Calculated properties

We ran HSE06+D3 on a 2D form of monoclinic SnPtSSe3 (Cm, no. 8) (number of layers: 2) and found that its theoretical Eg (direct) is 1.890 eV. When unstrained ScNbO4 (monoclinic wolframite-type, P2/c) is measured, the band gap is 4.8 eV (powder, UV-vis diffuse reflectance). When wolframite-type ScNbO4 (P2/c) (+2% uniaxial strain along [001], other dimensions held) is calculated with DFT-r2SCAN, the theoretical Eg (direct) is 3.901 eV. We ran TASK on tetragonal Pb4SSe2Te (P4/mmm, no. 123) (+1% biaxial strain parallel to (001), zero out-of-plane strain) and found that its theoretical Eg (direct) is 1.064 eV. When orthorhombic GeSSe (I212121, no. 24) is calculated with WC, the theoretical Eg (direct) is 1.852 eV. When monoclinic AuAsS4 (C2/c, no. 15) is calculated with r2SCANh, the theoretical Eg (direct) is 1.698 eV. We ran r2SCAN+rVV10 on trigonal Sn3S2Se4 (P3m1, no. 156) and found that its theoretical Eg (direct) is 1.276 eV. When As4Se2S3 (C2/c) (-2.4% uniaxial strain along [100]) is calculated with revPBE0, the theoretical Eg (direct) is 2.187 eV and the median photon energy of the optical transitions is 5.529 eV. We ran DFT-HSE06 on HgRh2O4 (Fd-3m) and found that its theoretical Eg (direct) is 2.393 eV. When WMo3Se8 (P-6m2) (-3% biaxial strain in the (0001) plane) is calculated with GFN1-xTB (tight binding) (remark: doubtful: it relaxed to a cell whose proportions differ from the given one's by over 8%), the theoretical Eg (direct) is 1.456 eV. We ran DFT-PBEsol on tetragonal CdCN2 (I-42d, no. 122) (-0.75% isotropic strain within the (100) plane) and found that its theoretical Eg (direct) is 2.894 eV. When a (11-20)-oriented rhombohedral Rb4SSe surface (R-3m, no. 166) (11.0-Å-thick slab) is calculated with DFT-HSE06, the theoretical Eg (direct) is 2.358 eV. We ran DFT-HSE06 on monoclinic SnSi2Ge2 (Cm, no. 8) (external pressure of 0.5 GPa) and found that its theoretical Eg (direct) is 1.054 eV.